First-principles data

Task: estimate the r2SCAN+U result for rutile F2Ni.
Answer: highest mode slope 7.0 cm-1/GPa, highest mode Gruneisen parameter 1.62, least Gruneisen parameter of modes from 50 cm-1 -15.3 and bulk modulus 125 GPa
Experiment gives it a bulk modulus of 119.75 GPa (298 K, isothermal).

Q: What does r2SCAN give for BaIn9Ir2 [No. 191]?
A: The highest mode slope is 5.9 cm-1/GPa, the highest mode Gruneisen parameter is 1.56, the least Gruneisen parameter of modes from 50 cm-1 is 0.6 and the bulk modulus is 67 GPa.

Task: estimate the r2SCAN result for BaIn4Ir [No. 51].
Answer: highest mode slope 3.9 cm-1/GPa, highest mode Gruneisen parameter 0.90, least Gruneisen parameter of modes from 50 cm-1 0.9 and bulk modulus 54 GPa

Q: What does r2SCAN give for LaO4V [No. 14]?
A: The highest mode slope is 3.6 cm-1/GPa, the highest mode Gruneisen parameter is 0.42, the least Gruneisen parameter of modes from 50 cm-1 is -0.8 and the bulk modulus is 105 GPa.
As measured, LaO4V (P21/c) has a bulk modulus of 106 GPa (equation of state).

Q: What does r2SCAN give for AsCuTe [No. 62]?
A: The highest mode slope is 6.0 cm-1/GPa, the highest mode Gruneisen parameter is 1.46, the least Gruneisen parameter of modes from 50 cm-1 is -1.1 and the bulk modulus is 60 GPa.

Q: What does r2SCAN+rVV10 give for ordered Mg0.2Hg0.8S [No. 156]?
A: The highest mode slope is 7.7 cm-1/GPa, the highest mode Gruneisen parameter is 1.25, the least Gruneisen parameter of modes from 50 cm-1 is -2.3 and the bulk modulus is 61 GPa.

Q: What does r2SCAN give for SrAu2Al2 [P4/nmm]?
A: The highest mode slope is 9.6 cm-1/GPa, the highest mode Gruneisen parameter is 2.80, the least Gruneisen parameter of modes from 50 cm-1 is 1.3 and the bulk modulus is 82 GPa.

Task: estimate the r2SCAN result for CuMoO4-III [No. 2].
Answer: highest mode slope 1.4 cm-1/GPa, highest mode Gruneisen parameter 0.12 and bulk modulus 76 GPa
Experimentally, CuMoO4 (P-1) has a bulk modulus of 68 GPa (γ, powder, third-order Birch-Murnaghan fit, B0' = 3.1, high-pressure XRD).